First-principles data

When LiZnN (lithium zinc nitride) in #216 is calculated with DFT-LDA, the VRH shear modulus G is 101.8 GPa, the Hill Young's modulus EH is 245.8 GPa, the C11 is 314.8 GPa, the C12 is 52.42 GPa and the C44 is 85.83 GPa.
We ran GGA-PBE on SiSn in #216 and found that its VRH shear modulus G is 37.21 GPa, its Hill Young's modulus EH is 91.18 GPa, its C11 is 91.22 GPa, its C12 is 37.38 GPa, its C44 is 46.21 GPa and its Poisson's ratio (Hill) is 0.225.
We ran PET-OMAD-S (machine-learned potential) on MgLu in R-3m and found that its VRH shear modulus G is 23.55 GPa, its Hill Young's modulus EH is 60.60 GPa, its C11 is 96.52 GPa, its C12 is 29.14 GPa, its C13 is 16.26 GPa and its C33 is 109.3 GPa.
When zincblende cuprous chloride in #216 is calculated with GGA-PBEsol, the VRH shear modulus G is 10.17 GPa, the Hill Young's modulus EH is 28.95 GPa, the C11 is 69.87 GPa, the C12 is 58.51 GPa, the C44 is 15.03 GPa and the highest Γ-point phonon frequency of the simulation cell is 255.0 cm-1. Experimentally, CuCl (F-43m) has a shear modulus of 8.9 GPa, a Young's modulus of 24.8 GPa, a C11 of 45.5 GPa (cubic), a C12 of 36.3 GPa (single crystal, 300 K) and a C44 of 15.35 GPa (sphalerite).
When Mg3Ag2Te4 in #215 is calculated with PET-OMat-S (machine-learned potential), the VRH shear modulus G is 7.39 GPa, the Hill Young's modulus EH is 20.83 GPa, the C11 is 44.92 GPa, the C12 is 34.42 GPa, the C44 is 9.30 GPa and the Poisson's ratio (Hill) is 0.408.
We ran PET-OMAD-S (machine-learned potential) on tetragonal hafnium(II) hydride and found that its VRH shear modulus G is 30.74 GPa, its Hill Young's modulus EH is 86.49 GPa, its C11 is 216.2 GPa, its C12 is 135.6 GPa, its C13 is 133.5 GPa and its C33 is 169.9 GPa.
We ran PET-OMAD-S (machine-learned potential) on CsI (caesium iodide) in #225 and found that its VRH shear modulus G is 3.77 GPa, its Hill Young's modulus EH is 9.94 GPa, its C11 is 22.33 GPa, its C12 is 2.64 GPa, its C44 is 1.72 GPa and its highest Γ-point phonon frequency of the simulation cell is 60.04 cm-1. When CsI (Pm-3m) is measured, the shear modulus is 7.4 GPa (298 K, Hill average of single-crystal elastic constants, ultrasonic) and the Young's modulus is 18 GPa.
We ran PET-OMAD-S (machine-learned potential) on NbTa3Si4 in #25 and found that its VRH shear modulus G is 59.36 GPa and its Hill Young's modulus EH is 160.3 GPa.